First-principles data

crystal; space group; case; method; remark; result; experiment
Tl2TeBr6; No. 128; -; r2SCAN0; -; "lattice parameter along the a axis 7.420 Å; length of lattice vector c 11.066 Å"; a = 7.468, c = 10.682 Å (diffraction)
Zn5Pt3; No. 65; -; r2SCAN; -; "lattice parameter along the a axis 7.339 Å; unit-cell edge length b 7.664 Å; length of lattice vector c 4.022 Å; ρ_calc 13.39 g/cm^3; average nearest-neighbor distance ⟨dNN⟩ 2.607 Å"; -
Ta2Se3; No. 11; -; r2SCAN; -; "lattice parameter along the a axis 6.614 Å; unit-cell edge length b 3.425 Å; length of lattice vector c 9.271 Å; ρ_calc 9.778 g/cm^3; average nearest-neighbor distance ⟨dNN⟩ 2.574 Å; β angle of the conventional unit cell 104.4 °"; a = 6.495, b = 3.408, c = 9.206 Å (cell quoted from ICSD 42982, on the paper's own axes), density = 10.04 g/cm³ (Mo2S3 type, X-ray density, X-ray diffraction)
Al3Se2S; No. 156; at 3 gigapascals; r2SCAN+D3(BJ); -; "lattice parameter along the a axis 3.624 Å; length of lattice vector c 23.22 Å; ρ_calc 3.408 g/cm^3; average nearest-neighbor distance ⟨dNN⟩ 2.372 Å; ⟨d⟩ from the Al site to its 4 NNs 2.415 Å"; -
CaC2-type LuC2; I4/mmm; -; HSE06; -; "lattice parameter along the a axis 3.576 Å; length of lattice vector c 6.027 Å"; a = 3.563, c = 5.964 Å (CaC2 type, 297 K, neutron diffraction)
SnCdCu2SSe3; No. 8; +3% [010] uniaxial strain; r2SCAN; -; "lattice parameter along the a axis 8.181 Å; unit-cell edge length b 8.428 Å; length of lattice vector c 6.874 Å; ρ_calc 5.447 g/cm^3; average nearest-neighbor distance ⟨dNN⟩ 2.407 Å; smallest first-neighbour distance of copper 2.290 Å"; -
α-NiS; P63/mmc; -; r2SCAN+D3; D3 may have made this false; "lattice parameter along the a axis 3.446 Å; length of lattice vector c 5.372 Å"; a = 3.43 Å (NiAs type, basal-plane metal-metal distance)
MgCa2AsSb; No. 36; at 6 gigapascals; r2SCAN; -; "lattice parameter along the a axis 4.335 Å; unit-cell edge length b 15.87 Å; length of lattice vector c 7.235 Å; ρ_calc 4.020 g/cm^3; average nearest-neighbor distance ⟨dNN⟩ 2.738 Å; smallest first-neighbour distance of antimony 2.809 Å"; -
1T-nickel ditelluride; -; -; BEEF-vdW; -; "lattice parameter along the a axis 3.916 Å; length of lattice vector c 5.468 Å"; a = 3.869, c = 5.308 Å (melonite, cadmium iodide type)
SiI4 (silicon tetraiodide); No. 205; -; r2SCAN+D4; -; lattice parameter along the a axis 12.016 Å; a = 11.99 Å (cubic, X-ray diffraction)
NbZrSe4; -; Bi-for-Zr substitution in a sheet, substitution level 1/6; r2SCAN; -; "lattice parameter along the a axis 3.678 Å; unit-cell edge length b 6.491 Å; out-of-plane distance between the outermost atoms 3.287 Å; mean distance between the dopant and its 6 nearest neighbours 2.848 Å; relative change in area per atom 3.237 %"; -
L12 Pd3Fe; No. 221; -; rev-vdW-DF2; -; lattice parameter along the a axis 3.861 Å; a = 3.854 Å (AuCu3 type, 298 K, ordered, long-time annealed, before hydrogen uptake, X-ray powder diffraction)
SnZrPb2O6; No. 25; (001) biaxial strain, ε = +2%; HSE06; -; "lattice parameter along the a axis 4.209 Å; unit-cell edge length b 5.921 Å; length of lattice vector c 5.811 Å; ρ_calc 8.260 g/cm^3; average nearest-neighbor distance ⟨dNN⟩ 2.108 Å; smallest first-neighbour distance of tin 2.021 Å"; -
FeRh8; No. 139; at 4 gigapascals; r2SCAN; -; "lattice parameter along the a axis 8.009 Å; length of lattice vector c 3.773 Å; ρ_calc 12.06 g/cm^3; average nearest-neighbor distance ⟨dNN⟩ 2.653 Å; ⟨d⟩ from the Fe site to its 12 NNs 2.658 Å"; -
Sn3O4 (tritin tetroxide); No. 14; -; r2SCAN+rVV10; -; "lattice parameter along the a axis 8.145 Å; unit-cell edge length b 4.844 Å; length of lattice vector c 5.751 Å; ρ_calc 6.171 g/cm^3; average nearest-neighbor distance ⟨dNN⟩ 2.066 Å; β angle of the conventional unit cell 94.87 °"; -
Al5Ga3As8; No. 8; Cm chemical order, 50% hetero-pairs; r2SCAN; -; "lattice parameter along the a axis 13.90 Å; unit-cell edge length b 8.024 Å; length of lattice vector c 6.949 Å; ρ_calc 4.289 g/cm^3; average nearest-neighbor distance ⟨dNN⟩ 2.455 Å; β angle of the conventional unit cell 109.5 °"; -
Dy2MnS5; Pbam; -; PBE; -; "lattice parameter along the a axis 7.778 Å; unit-cell edge length b 10.59 Å; length of lattice vector c 3.720 Å"; -
PdBa6N; No. 12; -; r2SCAN; -; "lattice parameter along the a axis 7.663 Å; unit-cell edge length b 13.64 Å; length of lattice vector c 7.528 Å; β angle of the conventional unit cell 108.7 °"; -
C40 NbSi2; P6222; -; vdW-DF-cx; -; "lattice parameter along the a axis 4.788 Å; length of lattice vector c 6.594 Å"; a = 4.79, c = 6.59 Å
Ni11YSi; No. 12; -; r2SCAN; -; "lattice parameter along the a axis 4.621 Å; unit-cell edge length b 11.50 Å; length of lattice vector c 6.157 Å"; -
InBN2; P-4m2; -; r2SCAN; -; "lattice parameter along the a axis 2.934 Å; length of lattice vector c 4.660 Å; ρ_calc 6.361 g/cm^3; average nearest-neighbor distance ⟨dNN⟩ 1.784 Å; smallest first-neighbour distance of boron 1.675 Å; largest B–ligand distance in the first coordination shell 1.675 Å"; -
Pb5Se4Te; No. 166; -; r2SCAN; -; "lattice parameter along the a axis 4.419 Å; length of lattice vector c 54.09 Å; ρ_calc 8.058 g/cm^3; average nearest-neighbor distance ⟨dNN⟩ 3.110 Å"; -
spinel nickel chromite; No. 227; -; AM05; -; lattice parameter along the a axis 8.189 Å; a = 8.316 Å (spinel)
ZnCdMg2Se4; No. 121; -; HSE06; -; "lattice parameter along the a axis 5.953 Å; length of lattice vector c 11.80 Å; ρ_calc 4.307 g/cm^3; average nearest-neighbor distance ⟨dNN⟩ 2.525 Å; shortest nearest-neighbor distance 2.479 Å"; -